Task: estimate the r2SCAN with spin–orbit coupling result for holes in reidite (ZrSiO4) (space group I41/a).
Answer: absolute Seebeck coefficient S(T = 600 K) at doping level N = 1e+18 cm⁻³ 802 uV/K, absolute Seebeck coefficient S(T = 600 K) at doping level N = 1e+19 cm⁻³ 604 uV/K, absolute Seebeck coefficient S(T = 600 K) at doping level N = 1e+20 cm⁻³ 406 uV/K and absolute Seebeck coefficient S(T = 600 K) at doping level N = 1e+21 cm⁻³ 216 uV/K

Q: What does r2SCAN give for monoclinic PbPaF7 (space group P2_1/m)?
A: The mh* (∥ b) is 0.93 m_e, the hole mass along an axis tilted 3° from [101] is 1.1 m_e and the hole mass along an axis tilted 21° from [10−1] is 2.3 m_e.

Q: What does r2SCAN give for tetragonal Co2FeGa (space group P4/mmm)?
A: The net magnetization is 1.30 T and the spin polarization ratio at the Fermi level is 6 %.
Experiment gives Co2FeGa (Fm-3m) a saturation moment per atom of 1.292 μB.

Task: estimate the r2SCAN+rVV10 with HSE06 band edges result for a CdSnP2 (100)/InN (11-20) junction.
Answer: ΔEv (CdSnP2 relative to InN) 0.65 eV and ΔEc (CdSnP2 relative to InN) 1.16 eV

Task: estimate the r2SCAN+rVV10 result for a-SiO2–BaO–TiO2 (50 mol% SiO2, 33 mol% BaO, 17 mol% TiO2) (remark: a learned potential made the glass).
Answer: mass density ρm 3.86 g/cm3

Q: What does r2SCAN give for tetragonal VNi15Al4 (space group P4/mmm)?
A: The modulus of elasticity in shear is 107 GPa and the Young's modulus (Y) is 274 GPa.

Q: What does r2SCAN give for tetragonal NiRuRh6 (space group P4/mmm)?
A: The largest magnetic moment from the spin density integrated over an atomic sphere is 0.82 μB.

Q: What does LDA give for tetragonal NbNiGe (space group I4/mmm) (remark: doubtful: it includes the strain energy of another functional's geometry)?
A: The energy difference ΔE with respect to the P4/nmm phase is -0.47 meV per atom.